Simulation summary

| Formula | Symmetry | Theory | Result |
|---|---|---|---|
| orthorhombic Ba2Pt3In5 | Ibam | r²SCAN | N(EF) with SOC 0.54 per eV per atom |
| Mg2Cr3TiS8 | R-3m | r²SCAN | Curie point temperature 110 K; mean-field ordering temperature 182 K; paramagnetic Curie–Weiss temperature 164 K; energy span of the magnon dispersion 93 meV; spin wave stiffness D 63 meV Å²; exchange stiffness constant 0.94 pJ/m |
| triclinic Ba2As2O7 | P-1 | an estimate of Ce³⁺'s light (r²SCAN+U ΔSCF and a learned potential's force constants, scaled to measurement) | estimated Ce³⁺ 5d→4f emission energy 3.54 eV |
| tetragonal Mg4Te3Se | P-4m2 | HSE06 | calculated smallest direct band-gap energy Eg,dir 3.06 eV |